* triclinic Se4 V1 Y1 (P-1), temperature: 300 K: r²SCAN+rVV10 phonon frequency at 50% of cumulative κ_lat (grain size 100 nm) 30 cm^-1, phonon frequency at 90% of cumulative κ_lat (grain size 100 nm) 93 cm^-1
* rock-salt zirconium carbide (Fm-3m), (110) biaxial strain, ε = -3%: HSE06 volume per atom 12.3 A^3/atom [expt.: unstrained ZrC (Fm-3m): volume = 12.98 Å³/atom (298 K, diffraction)]
* Mo12NiAl3 (Pmmm): r2SCAN imaginary part of the dielectric constant due to interband transitions at 0.5 eV 101, imaginary part of the dielectric constant due to interband transitions at 0.75 eV 83, imaginary part of the dielectric constant due to interband transitions at 1 eV 70, imaginary part of the dielectric constant due to interband transitions at 1.25 eV 53, imaginary part of the dielectric constant due to interband transitions at 1.5 eV 42, imaginary part of the dielectric constant due to interband transitions at 2 eV 33
* Cu2ZnSiS4 (Pmn21), S vacancy, site 4b at 0.24 0.83 0.87: r²SCAN with HSE06 band edges (remark: further charges may be stable) ZPL energy for hole capture by the -1 charge state 1.54 eV, structural relaxation energy after a defect of charge -1 captures a hole 0.33 eV, peak emission energy Eem for hole capture at charge -1 (if radiative) 1.22 eV, emission bandwidth at 300 K for hole capture by a center of charge -1 0.32 eV
* monoclinic Al2 Sc2 Zn1 (C2/m): r2SCAN average Bader volume of Sc 13.0 Å³, average Bader volume of Zn 25.0 Å³, average Bader volume of Al 22.3 Å³
* Mn3Ni0.5Cu0.5N (Pm-3m), chemically disordered alloy: r2SCAN volume per atom 11.9 A^3/atom
* tetragonal Au4 Ir1 Y5 (P4/mmm): r2SCAN imaginary part of the dielectric constant due to interband transitions at 0.5 eV 85, imaginary part of the dielectric constant due to interband transitions at 0.75 eV 35, imaginary part of the dielectric constant due to interband transitions at 1 eV 19, imaginary part of the dielectric constant due to interband transitions at 1.25 eV 11, imaginary part of the dielectric constant due to interband transitions at 1.5 eV 6.5, imaginary part of the dielectric constant due to interband transitions at 2 eV 6.2
* NiCr15O24 (R3): r²SCAN+U net magnetization 0.10 Bohr magnetons per atom
* hexagonal Fe3 Ru1 Sc2 (P6_3/mmc): r2SCAN volume per atom 15.1 A^3/atom
* tetragonal Ag6 Ge2 Sr1 (P4/mmm): r2SCAN imaginary part of the dielectric constant due to interband transitions at 3 eV 7.2, imaginary part of the dielectric constant due to interband transitions at 5 eV 4.6
* (101) tetragonal O19 Rb8 Ta6 surface (I4/m): r2SCAN surface IP 4.45 eV
* monoclinic Cl4 F2 Rb2 Te1 (C2/m): r²SCAN+rVV10 energy above the convex hull 51 meV/atom, energy of cohesion 3.14 eV/atom, crystal density 3.48 g/cm³, ΔHf (incl. SOC) -1.892 eV/atom
* cubic indium disilicate (In2Si2O7) (Fd-3m), temperature: 600 K: r2SCAN frequency ω at which the normalized cumulative κL reaches 50% 205 cm^-1, frequency ω at which the normalized cumulative κL reaches 90% 600 cm^-1
* orthorhombic Fe1 La3 O6 (Cmc2_1): GW (G0W0 from r²SCAN) median photon energy hν for optical transitions 10.84 eV
* trigonal Mo1 S2 Se6 W3 (P3m1), (0001) biaxial strain, ε = +1.5%: HISS computed band gap Eg 0.61 eV
* RbTi2(PO4)3 (R-3c): MS2 cell length a 8.341 Å, c 23.603 Å [expt.: a = 8.35, c = 23.43 Å (rhombohedral)]
* tetragonal Ag5 Cd1 Sr1 (I-4m2): SevenNet-l3i5 (machine-learned potential) bulk modulus 60 GPa
* rhombohedral Ce1 Rb1 Te2 (R-3m): r²SCAN+rVV10 crystal density 5.02 g/cm³, formation energy with respect to competing phases -128 meV/atom, energy of cohesion 4.21 eV/atom
* monoclinic Lu2 O4 Zn1 (C2/m), electron carriers: r²SCAN+SOC Seebeck coefficient S at T = 600 K and doping concentration 1e+18 cm⁻³ -498 μV K⁻¹, Seebeck coefficient S at T = 600 K and doping concentration 1e+19 cm⁻³ -302 μV K⁻¹, Seebeck coefficient S at T = 600 K and doping concentration 1e+20 cm⁻³ -128 μV K⁻¹
* Zr0.267Hf0.733C (Fm-3m), chemically disordered alloy: r2SCAN heat of mixing 2.5 meV/atom, mixing enthalpy interaction parameter 0.026 eV per shared site, crystal density 10.98 g/cm³, excess volume relative to Vegard's law 0.0 %
* RbPuBr6 (C2/m): r²SCAN+rVV10 net magnetization 0.00 Bohr magnetons per atom
* NaZnPO4 (P21/c), Al on Zn's site: r²SCAN with HSE06 band edges E(−/+) - E_VBM 5.44 eV, E_CBM - E(−/+) 0.43 eV
* trigonal Cd2 Hg2 Se1 Te3 (P3m1): Stillinger-Weber (force field) frequency of the lowest Γ-point optical mode (negative values denote imaginary frequencies) 31.43 cm^-1
* rhombohedral Mg3 Zr2 (R-3m): SevenNet-l3i5 (machine-learned potential) frequency of the lowest Γ-point optical mode (negative values denote imaginary frequencies) 54.17 cm^-1
* NiSe2O5 (C2/c): r²SCAN+U c-axis hole effective mass 1.8 mₑ, hole effective mass perpendicular to the bc plane 3.8 mₑ, mh* (∥ b) 4.0 mₑ
* orthorhombic Ca1 Cu1 Sc1 Te3 (Cmcm): r²SCAN+rVV10 volume per atom 26.2 A^3/atom
* rhombohedral Np1 Rb1 Se2 (R-3m): r²SCAN+rVV10 effective mass of conduction electrons within the a–b plane 0.42 mₑ, effective electron mass in the c direction 0.73 mₑ
* K2CuFe(CN)6 (C2/m): r2SCAN VB effective density of states at 300 K 2.4e+20 per cm³, separation of the two highest valence bands in the VBM spin channel 0.01 eV, magnitude of the VBM offset between spin channels 0.00 eV
* tetragonal Na1 Po1 Se2 (I4_1/amd): BEEF-vdW near-Fermi-level density of states (DOS, window half-width ≈ 0.4 eV) 0.212 states/eV per atom
* orthorhombic Ba1 Ge1 O2 (Cmcm): HSE06 net magnetization 0.00 Bohr magnetons per atom
* Fm-3m VH2 (111) on P4_2/nmc HfO2 (001): r²SCAN+rVV10 (remark: this method failed a lab check: work of separation) work of separation W_sep 0.93 J m⁻²
* hexagonal Ba1 Hg2 (P6/mmm): r2SCAN width of the hyperbolic frequency range 0.00 eV, mean ε2 over 800–2500 nm (interband only, no Drude term) 29